Experimental results

## H3C3BrO2 (Cmc21, Z = 4, 100 K, diffraction)
Lab-measured results
unit-cell volume: 432.5 Å³

## Ru7B3 (P63mc, Z = 2, single crystal, X-ray diffraction)
Lab-measured results
unit-cell volume: 227.6 Å³

## NbCo2 (Fd-3m, Z = 8, 293 K, X-ray powder diffraction with Si internal standard)
Lab-measured results
unit-cell volume: 311.3 Å³

## AlAsO4 (hexagonal, P3121, 18 atoms per cell)
Lab-measured results
unit-cell volume: 247.3 Å³

## K3Bi (BiF3 type, Fm-3m, Z = 4, high-temperature phase, above 673 K)
Lab-measured results
unit-cell volume: 682.6 Å³

## Li4BN3H10 (body-centred cubic, I213, Z = 8, 298 K)
Lab-measured results
unit-cell volume: 1216 Å³

## Th3N4 (R-3m, hexagonal axes, 21 atoms per cell, diffraction)
Lab-measured results
unit-cell volume: 355.7 Å³

## NiAs (NiAs type, P63/mmc, 4 atoms per cell)
Lab-measured results
unit-cell volume: 57.27 Å³